Simulation summary

[optB86b-vdW] hexagonal close-packed ruthenium: elastic stiffness c33 = 674 GPa, elastic stiffness c44 = 195 GPa, elastic stiffness c66 = 201 GPa; vs measured: C33 = 640.5 GPa, C44 = 181 GPa, C66 = 187.4 GPa (hexagonal, single crystal, 298 K)
[HSE06 hybrid DFT] hexagonal HfScB4 (P6/mmm, #191): elastic stiffness c33 = 446.7 GPa, elastic stiffness c44 = 237.0 GPa, VRH Poisson's ratio = 0.106, speed of sound (longitudinal, polycrystalline) = 8.620 km s⁻¹, transverse acoustic velocity vT in polycrystalline form = 5.723 km s⁻¹, elastic Debye temperature θD = 867.5 K
[DFT (PBEsol)] TiNbCN (P-6m2): elastic stiffness c33 = 629.0 GPa, elastic stiffness c44 = 137.7 GPa, VRH Poisson's ratio = 0.341; vs measured: TiNbCN (alloy, Fm-3m): Poisson's ratio = 0.22 (sound velocity)
[rVV10] rhombohedral Lu2ZrN2 (R-3m, #166): elastic stiffness c33 = 239.0 GPa, elastic stiffness c44 = 10.53 GPa, VRH Poisson's ratio = 0.359
[DFT (PBEsol)] hexagonal BaZrAs2 (P63/mmc, #194): elastic stiffness c33 = 128.1 GPa, elastic stiffness c44 = 57.98 GPa, VRH Poisson's ratio = 0.268, speed of sound (longitudinal, polycrystalline) = 4.412 km s⁻¹, transverse acoustic velocity vT in polycrystalline form = 2.482 km s⁻¹, elastic Debye temperature θD = 278.9 K